r2SCAN run on triclinic CaSi2B2O8 (P-1) finished: maximum phonon frequency = 1265 cm-1, highest LO phonon frequency at Γ = 1264 cm-1, mean vibrational frequency = 579 cm-1, ΘD from the first moment of the phonon DOS = 1111 K, maximum phonon gap width Δω_max = 10 cm-1, ZPVE = 107.7 meV atom⁻¹; vs experiment: CaSi2B2O8 (Pnma): Debye temperature 723 K (single crystal, from elastic constants, mean sound speed from measured single-crystal elastic constants)
r2SCAN run on triclinic Na2ZrGe2O7 (P-1) finished: maximum phonon frequency = 957 cm-1, highest LO phonon frequency at Γ = 957 cm-1, mean vibrational frequency = 359 cm-1, ΘD from the first moment of the phonon DOS = 688 K, maximum phonon gap width Δω_max = 115 cm-1, ZPVE = 66.7 meV atom⁻¹